The first ionization energy of copper is 7.73 eV. For nitrogen, the first ionization energy is 14.53 eV. The measured first ionization energy of Cm is 5.99 eV. For phosphorus, the first ionization energy is 10.49 eV. For plutonium, the first ionization energy is 6.03 eV. The first ionization energy of the Bk atom is 6.20 eV. For zinc, the first ionization energy is 9.39 eV. The first ionization energy of arsenic is 9.79 eV. For francium, the first ionization energy is 4.07 eV. Tables give the first ionization energy of krypton as 14.00 eV.